formula	space group	system	functional	remark	electronic heat capacity coefficient γ [mJ/(mol K²)]	experiment
CoNi2Ga	P4/mmm	-	PBEsol+DMFT	-	75.00	-
CoIrAl2	P4/mmm	superlattice, 1/1 stacking	PBEsol+DMFT	-	5.296	-
TaCo6Cu	P4/mmm	ε_[001] = +3%, uniaxial	PBEsol+DMFT	-	79.136	-
Hf2MnCdC	P4/mmm	-	PBEsol+DMFT	-	8.540	-
Ca3Cu2O4Br2	I4/mmm	sheet, 2 layers	PBEsol+DMFT	-	14.71	-
RhCd2Zn3	P4/mmm	-	PBEsol+DMFT	-	4.518	-
TaNbAsP	Pmm2	-3% biaxial strain in the (001) plane	PBEsol+DMFT	-	1.220	-
Rh3NiGa2(11-20) surface	P-3m1	d_slab = 6.3 Å	PBEsol+DMFT	-	26.760	-
RhIn3	P4_2/mnm	-	PBEsol+DMFT	-	1.900	-
Sr2IrRuFe2Sn4	C222	-	PBEsol+DMFT	-	99.57	-
PdNi2Sn4	R-3m	-	PBEsol+DMFT	-	6.356	-
VZr2Se5S	Cm	-	PBEsol+DMFT	-	42.147	-
CoNiHg2	P4/mmm	-	PBEsol+DMFT	not the ground state	47.40	-
Hf4TaNb3N4	I4mm	-	PBEsol+DMFT	-	15.07	-
WIr3Co2	C2/m	-	PBEsol+DMFT	-	25.698	-
LiNi2P2	I4/mmm	under biaxial strain of +4.5% in the (001) plane	PBEsol+DMFT	-	7.240	-
L12 TaRh3(111) surface	-	d_slab = 4.4 Å	PBEsol+DMFT	-	14.896	-
FeS	P-6m2	-	PBEsol+DMFT	not the ground state	45.30	FeS (P4/nmm): Sommerfeld coefficient = 5.1 mJ/(mol K²) (at a low temperature, from the heat capacity, on a single crystal)
Fe2CoNiB4	Pm	Pm order	PBEsol+DMFT	-	47.040	-
Zr2Nb2C3	C2/m	-	PBEsol+DMFT	-	5.621	-
Hf4Fe3Pt	Pmmm	-	PBEsol+DMFT	-	36.656	-
Ni7Cu2	P-31m	P = 4 GPa	PBEsol+DMFT	-	120.69	-
NiPt3Ge2	Pmc2_1	-	PBEsol+DMFT	-	4.788	-
Sc4Nb4BiAs3	Amm2	-	PBEsol+DMFT	-	19.54	-
FeTi2Si2(100) surface	P4/mbm	d_slab = 6.0 Å	PBEsol+DMFT	-	19.850	-
Ta2CoAl3	R-3m	ε_[11-20] = -0.5%, uniaxial	PBEsol+DMFT	-	13.944	-
TaNi3	-	(0001)-cut slab, ~13 Å thick, outermost Ni replaced by Co	PBEsol+DMFT	-	16.692	-
ZrRhZnIn	F-43m	-	PBEsol+DMFT	-	4.720	-
Co3Pt3Ni	R3m	-	PBEsol+DMFT	-	109.69	-
ZrRh2Cu	Fm-3m	-	PBEsol+DMFT	-	8.824	-
Al2Nb2C3	C2/m	-	PBEsol+DMFT	-	5.621	-
Ti2NbMoSe8	Cm	-	PBEsol+DMFT	-	34.27	-